DFT results

Crystal  Space group  Case  Method  Remark  Result  experimental value
Zn2FeWO6  P1  -  DFT-HSE06  -  calculated energy gap 2.1 eV  -
LuNi$_{4}$Au  F-43m  -  DFT-r2SCAN  -  mean atomic volume 13 Å³ per atom  -
La$_{2}$Ir$_{4}$InSn$_{3}$  P-4m2  -  DFT-r2SCAN  -  incompressibility 134 GPa  -
Gd(OH)$_{2}$Br  P2$_{1}$/m  -  r2SCAN+rVV10  -  largest sphere-integrated spin magnetic moment 6.89 Bohr magnetons  -
Ru$_{5}$PdGa$_{6}$(001) surface  Immm  6.4 Å thin film  DFT-PBEsol  -  work function Φ 4.8 eV  -
TaMn$_{2}$B$_{4}$  Immm  -  DFT-r2SCAN  -  vibrational Helmholtz free energy at 50 K 84 meV per atom; vibrational Helmholtz free energy at 100 K 83 meV per atom; vibrational Helmholtz free energy at 200 K 78 meV per atom; vibrational Helmholtz free energy at 298 K 66 meV per atom; vibrational Helmholtz free energy at 600 K -1 meV per atom; vibrational Helmholtz free energy at 1000 K -143 meV per atom  -
1:2 ordered perovskite barium magnesium tantalum oxide  -  n-type carriers  HSE06+SOC  -  Seebeck coefficient at 300 K and a carrier concentration of 1e+18 cm⁻³ -464 μV/K; Seebeck coefficient at 300 K and a carrier concentration of 1e+19 cm⁻³ -271 μV/K; Seebeck coefficient at 300 K and a carrier concentration of 1e+20 cm⁻³ -121 μV/K; Seebeck coefficient at 300 K and a carrier concentration of 1e+21 cm⁻³ -67 μV/K  -
Cu$_{2}$SiF$_{6}$  Pa-3  -  r2SCAN+U  -  mean atomic volume 13 Å³ per atom  -
NaEuPt2P2  P63/mmc  -  DFT-r2SCAN  -  abs(m$_{spin}$) on Eu (SOC) 6.62 Bohr magnetons; net spin moment with SOC 6.65 μB per formula unit  -
cubic ZnGa$_{2}$O$_{4}$(110)/cubic FeCo(110) interface  -  -  r2SCAN+rVV10  this method missed its lab check  out-of-plane static dielectric constant of the film 10.5  -
tetragonal CuAl$_{2}$(101)/cubic GaAs(110) interface  -  -  r2SCAN+rVV10  -  smallest cross-interface atomic separation 2.33 Å; dipole potential step across the interface 0.24 eV  -
CaBeGe  P-6m2  -  DFT-PBEsol  -  frequency shift per unit pressure of the highest Gamma-point phonon 10.33 cm⁻¹ per GPa; Gruneisen parameter of the highest-frequency Gamma-point phonon 1.41; pressure coefficient of the highest-frequency Raman mode 10.33 cm⁻¹ per GPa; minimum Grüneisen parameter of zone-center modes above 50 cm⁻¹ 0.86; bulk modulus from hydrostatic compression 61 GPa; highest Γ-point phonon frequency without LO–TO splitting 451 1/cm  -
NbV3(PO4)6  P1  -  r2SCAN+U shifted to the HSE06 gap  -  n (λ = 589 nm, E at 40° to a) 2.20; n (λ = 589 nm, E at 50° to a) 2.29; index of refraction at 37° to the b-axis for a wavelength of 589 nm 3.36  -
YBi5Ti3MoO18  P1  -  Meep, on r2SCAN with the gap of HSE06  -  efficiency η of a metalens zone (λ = 633 nm) 56 %  -
BaCa2P2  P-3m1  at 300 K  r2SCAN+rVV10  -  median mean free path (MFP) of heat-conducting phonons 46 nm; median group velocity of heat-carrying phonons 2.5 km s⁻¹; median τ$_{ph}$ (heat carriers) 16 ps  -
hexagonal Ti$_{2}$AlC(0001)/cubic CuI(110) interface  -  -  r2SCAN+rVV10  this method failed a lab check: work of separation  interface separation energy 2.11 J m⁻²  -
Pb$_{3}$Be$_{2}$S$_{5}$  R-3m  -  PET-OMAD-S (machine-learned potential)  -  mean atomic volume 19 Å³ per atom  -
tetragonal TiGa$_{3}$(112)/rhombohedral ZnPdF$_{6}$(01-12) interface  -  -  r2SCAN+rVV10  this method failed a lab check: work of separation  interface separation energy 3.12 J m⁻²  -
LaMg$_{3}$Pd$_{2}$  C2/m  -  DFT-r2SCAN  -  La 5d PDOS at E$_{F}$ (states/eV/La atom) 0.96; La 4f PDOS at E$_{F}$ (states/eV/La atom) 0.099; Pd 4d PDOS at E$_{F}$ (states/eV/Pd atom) 0.12  -
B19 VPt  -  -  PET-OMAD-S (machine-learned potential)  -  mean atomic volume 14 Å³ per atom  VPt (P4/mmm): volume = 14.08 Å³/atom (diffraction)
VWSe$_{2}$S$_{2}$  P-6m2  for T = 300 K  r2SCAN+rVV10  -  single-grain lattice thermal conductivity κ$_{l}$ (a axis, 100 nm grain) 30 W m-1 K-1; lattice thermal conductivity κ$_{L}$ of an individual 100 nm crystallite along the b axis 30 W m-1 K-1; lattice thermal conductivity along the c axis within a single 100 nm grain 0.67 W m-1 K-1  -
HfZn$_{3}$  Imma  -  DFT-r2SCAN  -  formation energy from the elements -0.2 eV per atom  -
SrCa4O5  C2/m  -  DFT-r2SCAN  without LO-TO splitting  highest Γ-point phonon frequency 477 1/cm  -
wurtzite aluminium nitride  P6$_{3}$mc  Al-site Be complexed with Al-site Hf  DFT-HSE06  -  (+1/0) donor level above the valence band 0.46 eV; (+1/0) donor level below the conduction band 5.14 eV; (0/-1) acceptor level above the valence band 5.38 eV; (0/-1) acceptor level below the conduction band 0.22 eV  -